First-principles data

With r2SCAN, we obtain for Sr3InRhO6 in R-3c a bulk modulus B of 121 GPa.

With r2SCAN, we obtain for SrPr2Sc2O7 in I4/mmm a bulk modulus B of 152 GPa.

With r2SCAN, we obtain for ordered Ta0.5Nb0.5Tc in Fm-3m a bulk modulus B of 263 GPa.

With r2SCAN, we obtain for spinel ZnCr2Se4 a bulk modulus B of 78 GPa. Experiment gives it a bulk modulus of 74.2 GPa (powder, 300 K, synchrotron XRD in diamond anvil cell).

Calculations on Cs2Li2SiO4 in P-1 with r2SCAN yield a bulk modulus B of 44 GPa.

With r2SCAN, we obtain for Ca3ZnO4 in Cmmm a bulk modulus B of 127 GPa.

Calculations on Li2SOH2 in Pmn21 with MACE-MPA-0 (machine-learned potential) yield a bulk modulus B of 30 GPa.

Calculations on YRhZn3Cd in R3m with r2SCAN yield a bulk modulus B of 99 GPa.

With r2SCAN, we obtain for ScZrAg6 in Pmm2 a bulk modulus B of 109 GPa.

Calculations on TiIr2 in C2/m with r2SCAN yield a bulk modulus B of 288 GPa.

Calculations on GaAlSbAs in R3m with r2SCAN+rVV10 yield a bulk modulus B of 63 GPa.

With r2SCAN, we obtain for TiCrSi4 in P2 a bulk modulus B of 160 GPa.

Calculations on In5AlN4As2 in P3m1 with PBEsol yield a bulk modulus B of 98 GPa.

With SevenNet-l3i5 (machine-learned potential), we obtain for Pt8Sn in I4/mmm a bulk modulus B of 221 GPa.

Calculations on VNbMo6 in Amm2 with PET-OMAD-S (machine-learned potential) yield a bulk modulus B of 236 GPa.

With PET-OMAD-S (machine-learned potential), we obtain for WZrGe2 in P-6m2 (remark: doubtful: it relaxed to a cell whose proportions differ from the given one's by over 8%) a bulk modulus B of 136 GPa.

With r2SCAN+rVV10, we obtain for Sr3Ca2YTe6 in C2/m a bulk modulus B of 43 GPa.

With r2SCAN, we obtain for Pr2SiO4(CN2) in P-1 a bulk modulus B of 101 GPa.

Calculations on Ta2BN in Cmcm with r2SCAN yield a bulk modulus B of 327 GPa.

Calculations on TiTe2 in P63mc with r2SCAN+rVV10 yield a bulk modulus B of 29 GPa. In the lab, TiTe2 (1T, CdI2-type trigonal, P-3m1) shows a bulk modulus of 28.6 GPa (powder, high-pressure synchrotron XRD).

Calculations on Ba6AgN2 in C2/m with r2SCAN+rVV10 yield a bulk modulus B of 12 GPa.

Calculations on C4H12N2O10P2V2 in P21/c with r2SCAN+U+rVV10 yield a bulk modulus B of 49 GPa.

With r2SCAN+U, we obtain for AlW3O8 in P-1 a bulk modulus B of 224 GPa.

Calculations on Ca2Pt in P-62m with r2SCAN yield a bulk modulus B of 51 GPa.